Q: What does r2SCAN give for La6Ge2Si (Immm)?
A: The states at the Fermi level per eV per atom of its element (La 5d) is 0.87, the states at the Fermi level per eV per atom of its element (La 4f) is 0.081, the states at the Fermi level per eV per atom of its element (Ge 4s) is 0.008, the states at the Fermi level per eV per atom of its element (Ge 4p) is 0.13 and the states at the Fermi level per eV per atom of its element (Si 3p) is 0.15.

Q: What does r2SCAN with spin–orbit coupling give for holes in monoclinic ordered CdSnSb₁.₅As₀.₅ (C2) (remark: The undoped crystal's own electrons and holes change the coefficient by 10 μV/K or more up to 10¹⁹ per cm³ at 300 K, up to 10¹⁹ at 600 K and up to 10²⁰ at 900 K, and the second set's often at heavier doping and lower temperature too. Those values, of which some even have their sign reversed, hang on the gap, and on giving electrons and holes the same relaxation time. r2SCAN usually makes a gap too narrow. HSE06 gives these bands a gap of 0.04 eV)?
A: The Seebeck coefficient at 300 K (doping 1e+18 per cm³) is 9 μV/K, the Seebeck coefficient at 300 K (doping 1e+19 per cm³) is 178 μV/K, the Seebeck coefficient at 300 K (doping 1e+20 per cm³) is 76 μV/K and the Seebeck coefficient at 300 K (doping 1e+21 per cm³) is 30 μV/K.

Task: estimate the r2SCAN with HSE06 band edges result for the MoN/β-Ga₂O₃(100) contact (remark: this method failed its lab check).
Answer: electron barrier 0.05 eV and hole barrier 4.13 eV

Q: What does r2SCAN with spin–orbit coupling give for trigonal MoW₂Se₄S₂ (P3m1) (remark: The undoped crystal's own electrons and holes change the coefficient by 10 μV/K or more up to 10¹⁸ per cm³ at 600 K and up to 10¹⁹ at 900 K, and the second set's often at heavier doping and lower temperature too. Those values, of which some even have their sign reversed, hang on the gap, and on giving electrons and holes the same relaxation time. r2SCAN usually makes a gap too narrow. HSE06 gives these bands a gap of 0.84 eV)?
A: The undoped conductivity over relaxation time (a, 300 K) is 2e-05 ×10¹⁸ per Ω m s, the undoped conductivity over relaxation time (a, 600 K) is 0.019 ×10¹⁸ per Ω m s and the undoped conductivity over relaxation time (a, 900 K) is 0.23 ×10¹⁸ per Ω m s.

Q: What does r2SCAN give for rhombohedral Ni₂AcGe (R3̄m)?
A: The net moment is 0.00 μB per atom.

Task: estimate the HSE06 result for Ba2MgGa2P4 (C2/m).
Answer: theoretical band gap 0.91 eV

Task: estimate the r2SCAN result for orthorhombic Al₂Ti (Cmcm).
Answer: energy of formation -0.38 eV per atom

Task: estimate the r2SCAN+U+rVV10 result for monoclinic FeTlCsBr₄ (P2₁/m).
Answer: energy above hull 39 meV/atom, density 4.91 g/cm³ and formation energy with spin-orbit coupling -1.198 eV/atom

Task: estimate the r2SCAN+rVV10 result for RbPb2PuCl8 (Pmmm).
Answer: effective density of valence states at 300 K 3.9e+20 per cm³, distance to the next valence band of its spin 0.28 eV and distance to the valence top of the other spin 1.67 eV

Task: estimate the r2SCAN+U result for CrUF6 (C2/m).
Answer: mean electron mass 3.00 electron masses

Q: What does r2SCAN give for the (010) surface of SnB5O7F3 (Cmc21) (ending in 2 F over F)?
A: The empty surface states below conduction bottom is 1.01 eV and the tensile surface stress averaged over directions is 0.0 N/m.

Q: What does r2SCAN+rVV10 give for the (0001) surface of CuGeAsTe (R3m) (ending in Cu over Te)?
A: The work function is 3.95 eV.

Task: estimate the r2SCAN result for Hf3Pd2Al4 (C2/m).
Answer: interband ε2 (3 eV) 12 and interband ε2 (5 eV) 11

Q: What does r2SCAN give for monoclinic Y₂BaF₈ (C2/m) (remark: without LO-TO splitting)?
A: The top optical phonon is 451 cm⁻¹.

Task: estimate the r2SCAN+rVV10 result for monoclinic TaCoS₄ (Cm).
Answer: net moment 0.00 μB per atom

Q: What does r2SCAN+rVV10 give for tetragonal AlAuMg₂Se₄ (I4̄2m)?
A: The quadrupole coupling size (Al) is 0.872 MHz, the highest NQR line (Al) is 0.262 MHz, the field gradient Vzz (Se) is 10.1 ×10²¹ V/m² and the field gradient's asymmetry (Se) is 0.76.

Task: estimate the HSE06 result for tetragonal Cu₃Ta₂ (P4/nmm).
Answer: theoretical band gap 0.00 eV

Q: What does r2SCAN give for CsSc(SO4)2 (P-3m1)?
A: The nearest neighbours (S–O) is 1.45 Å, the nearest neighbours (Sc–O) is 2.07 Å and the nearest neighbours (Cs–O) is 3.23 Å.

Q: What does r2SCAN+rVV10 shifted to the HSE06 gap give for Sn3I4Br2 (P-3m1)?
A: The refractive index at long wavelengths is 2.51, the electronic permittivity is 6.31, the refractive index at 589 nm is 2.75, the birefringence at long wavelengths is 0.071, the birefringence at 589 nm is 0.083 and the onset of direct absorption at 1 per μm is 2.63 eV.

Task: estimate the PBEsol result for orthorhombic FeCo (Pmma) (remark: not the ground state).
Answer: density 9.601 g/cm³, mean distance to the nearest neighbour 2.389 Å, lattice constant a 3.884 Å, lattice constant b 2.417 Å, lattice constant c 4.230 Å and mean distance from the Co site to its 12 nearest neighbours 2.413 Å
As measured, FeCo (phase not stated) has a density of 8031 kg/m³, or 8.031 g/cm³.

Task: estimate the r2SCAN result for orthorhombic GaAg₂Ca₂ (Immm).
Answer: permittivity at 633 nm (ε1) -12 and permittivity at 633 nm (ε2) 11

Task: estimate the r2SCAN result for NaHoF4 (C2).
Answer: bulk modulus 73 GPa

Task: estimate the r2SCAN+rVV10 result for rhombohedral In₂CaAs₂ (R3̄m).
Answer: energy above hull 0.0 meV/atom, cohesive energy 3.49 eV/atom and density 5.26 g/cm³

Task: estimate the HSE06 result for tetragonal VBr₄ (P4̄2m).
Answer: sizes of the largest moments within atomic spheres (V) 0.97 μB

Q: What does PBEsol give for tetragonal In₂S₃ (I4₁md)?
A: The volume is 30.1 Å³ per atom.
As measured, In2S3 (R-3c) has a volume of 21.83 Å³/atom (diffraction).

Task: estimate the PBEsol result for orthorhombic ordered In₀.₅Ga₀.₅Sb₀.₅As₀.₅ (Pmc2₁) (remark: metallic, and in good metals electrons carry most of the heat; the lattice part leaves out scattering by electrons, so may be too high).
Answer: lowest optical phonon at the zone centre (negative if imaginary) 30.42 cm⁻¹, mean lattice thermal conductivity at 300 K 9.703 W/(m K) and mean lattice thermal conductivity at 300 K with a single isotope of each element 9.757 W/(m K)

Q: What does r2SCAN give for Zr2NbMo5 (C2/m) (on the lattice of Ti2NbMo5)?
A: The theoretical band gap is 0.00 eV.

Q: What does HSE06 give for tetragonal Ca₄SbS₂Cl (I4/mmm)?
A: The volume is 26.2 Å³ per atom.

Task: estimate the r2SCAN result for hexagonal ordered Nb₂Ga₀.₅Al₀.₅C (P6̄m2).
Answer: electrons per atom (filled shells, Nb 4d) 4.1, band centre from the Fermi level (filled shells, Nb 4d) -3.22 eV, electrons per atom (filled shells, Ga 4s) 1.1, band centre from the Fermi level (filled shells, Ga 4s) -6.46 eV, electrons per atom (filled shells, Ga 4p) 2.1 and band centre from the Fermi level (filled shells, Ga 4p) -3.00 eV

Q: What does r2SCAN give for orthorhombic RuNb₅ (Cmmm)?
A: The bulk modulus is 203 GPa.

Q: What does r2SCAN+rVV10 give for monoclinic AuRb₆Br₃Cl₂ (C2/m)?
A: The nearest neighbours (Rb–Cl) is 3.30 Å, the nearest neighbours (Rb–Br) is 3.36 Å and the nearest neighbours (Rb–Au) is 3.39 Å.

Task: estimate the r2SCAN+U result for trigonal CoSO₄ (P3₁21).
Answer: nearest neighbours (S–O) 1.48 Å and nearest neighbours (Co–O) 1.96 Å